According to r2SCAN+rVV10 shifted to the HSE06 gap, NaTlCaBr$_4$ in Imma, orthorhombic has a refractive index n (λ → ∞) of 1.84, an ε$_{inf}$ of 3.40, a refractive index at a wavelength of 589 nm of 1.90, an optical birefringence (λ → ∞) of 0.016, a birefringence (λ = 589 nm) of 0.019 and an Abbe number of 23.
According to r2SCAN+rVV10 with HSE06 band edges, the Fm-3m Na$_2$S (111)/I-42d CuGaSe$_2$ (110) interface, lattice match 2 has a valence band step from CuGaSe$_2$ to Na$_2$S of -1.41 eV and a conduction band step from CuGaSe$_2$ to Na$_2$S of 0.809 eV.
According to DFT (r2SCAN), In$_3$S$_4$ in Fd-3m, cubic has a bulk modulus of 62 GPa.
At the DFT (r2SCAN) level, Y$_3$Ga$_4$Ge$_2$ in C2/m, monoclinic shows a lightness in the CIE L*a*b* color space of 77, an a* of 0.00, a color parameter b* of 4 and a chroma C* of 4.
At the DFT (r2SCAN) level, MoGa$_5$ in P6$_3$22, hexagonal shows a V/N of 15.6 Å³/atom.
According to DFT (r2SCAN), IrPdAl2 in P4/mmm has a 5d-projected electron count per Ir site in the occupied bands of 8.2, a centre of gravity of the occupied Ir 5d states with respect to the Fermi energy of -3.80 eV, a 4d-projected electron count per Pd site in the occupied bands of 9.4, a centre of gravity of the occupied Pd 4d states with respect to the Fermi energy of -4.19 eV, a 3p-projected electron count per Al site in the occupied bands of 2.2 and a centre of gravity of the occupied Al 3p states with respect to the Fermi energy of -4.95 eV.
At the r2SCAN+D4 level, Cu2O in Fm-3m shows a V/N of 10.9 Å³/atom. Experiment gives Cu2O (Pn-3m) a volume of 12.97 Å³/atom (diffraction).
At the DFT (r2SCAN) level, Ni$_2$AuZn$_4$ in I4/mmm, tetragonal shows a λ$_{dip}$ (reflectance) of 480 nm and a reflectance at the dip minimum of 50 %.
According to DFT (r2SCAN), SrPd$_3$Sn$_2$ in P6/mmm, hexagonal has an EFG tensor eigenvalue V$_{zz}$ for Sr of 4.07 ×10²¹ V/m², an EFG asymmetry parameter η at the Sr site of 0.00, an absolute value of eQV_zz/h at the strontium nucleus of 30.0 MHz, a highest pure quadrupole resonance frequency of strontium of 5.01 MHz, an EFG tensor eigenvalue V$_{zz}$ for Pd of -2.37 ×10²¹ V/m² and an EFG asymmetry parameter η at the Pd site of 0.32.
At the DFT (r2SCAN) level, PbFePa2O8 in I-4 shows a magnetic moment at the Pb site of -0.04 Bohr magnetons and a magnetic moment at the Fe site of 3.79 Bohr magnetons.
At the r2SCAN with spin–orbit coupling level, C$_{16}$H$_{12}$N$_2$ in P2$_1$/c, monoclinic shows a band gap E$_g$ including spin-orbit coupling (r2SCAN) of 3.76 eV.
According to GW (G0W0 from r2SCAN), ScAlTeO6 in P-31c has a calculated band gap of 6.31 eV.
According to r2SCAN+rVV10 and r2SCAN, MgInGaSe4 in I-4 (remark: signs depend on the cell's orientation) has a piezoelectric charge coefficient d14 of -7.0 pC/N, a piezoelectric charge coefficient d15 of 1.3 pC/N, a piezoelectric charge coefficient d31 of 0.8 pC/N and a piezoelectric charge coefficient d36 of -10.4 pC/N.
According to DFT (r2SCAN), U$_2$W$_2$C$_3$ in C2/m, monoclinic has an ω$_p$ of 1.96 eV, an RMS Fermi velocity of 1.60 ×10⁵ m/s, a product of resistivity and mean free path of 22.4 ×10⁻¹⁶ Ω m², a smallest intraband plasma frequency of 1.60 eV, a maximum plasma energy ħω_p of 2.14 eV and a ρλ along the most favorable axis of 19.2 ×10⁻¹⁶ Ω m².
At the r2SCAN+rVV10 level, a (1 0 1) slab of orthorhombic GeS in Pnma, orthorhombic (half a plane of Ge termination above Ge and S) shows a γ$_{surf}$ of 0.41 J m-2.
According to DFT (r2SCAN), Rb$_2$Pu(PO$_4$)$_2$ in P-3, trigonal has a hull distance of 0.0 meV atom⁻¹, an E$_{coh}$ of 5.37 eV atom⁻¹, a calculated density of 4.32 g/cm^3 and a ΔH$_f$ (incl. SOC) of -2.748 eV atom⁻¹.
At the hybrid DFT (HSE06) level, ε-Co$_3$N (-0.8% (10-10) biaxial strain) shows a DOS within ~0.2 eV of E$_F$ of 0.098 states/eV per atom, a spin polarization P close to the Fermi level of 27.91 % and a largest single-site spin moment (m$_{max}$) of 1.472 Bohr magnetons.
At the r2SCAN+rVV10 level, Tl$_6$TeS$_2$ in P31m, trigonal shows an EFG tensor eigenvalue V$_{zz}$ for Te of -8.69 ×10²¹ V/m², an EFG asymmetry parameter η at the Te site of 0.00, an EFG tensor eigenvalue V$_{zz}$ for S of -0.71 ×10²¹ V/m², an EFG asymmetry parameter η at the S site of 0.00, an absolute value of eQV_zz/h at the sulfur nucleus of 1.19 MHz and a highest pure quadrupole resonance frequency of sulfur of 0.595 MHz.
According to HSE06 with spin–orbit coupling, electrons in Cu2MgSiSe2S2 in C2 has a Seebeck coefficient α for a doping density of 1e+18/cm³ at 300 K of -300 μV K⁻¹, a Seebeck coefficient α for a doping density of 1e+19/cm³ at 300 K of -126 μV K⁻¹ and a Seebeck coefficient α for a doping density of 1e+20/cm³ at 300 K of -33 μV K⁻¹.
According to r2SCAN+rVV10, Cs$_2$TcBr$_4$Cl$_2$ in C2/m, monoclinic has a net magnetization of 0.00 μ_B/atom.
At the DFT (r2SCAN) level, LiMgIrO$_4$ in Imma, orthorhombic shows a spacing between the uppermost valence band and the next one of like spin of 0.00 eV.
At the DFT (r2SCAN) level, a (1 1 0) slab of BeGeAs$_2$ in I-42d, tetragonal shows a surface ionisation energy of 5.26 eV.
At the MGGAC level, MgAg$_2$SiS$_4$ in P-42m, tetragonal shows an electron effective mass of 0.38 m_e.
At the r2SCAN with spin–orbit coupling level, holes in Sm$_3$AuO$_6$ in P-1, triclinic shows a Seebeck coefficient α for a doping density of 1e+18/cm³ at 900 K of 776 μV K⁻¹, a Seebeck coefficient α for a doping density of 1e+19/cm³ at 900 K of 578 μV K⁻¹, a Seebeck coefficient α for a doping density of 1e+20/cm³ at 900 K of 380 μV K⁻¹ and a Seebeck coefficient α for a doping density of 1e+21/cm³ at 900 K of 185 μV K⁻¹.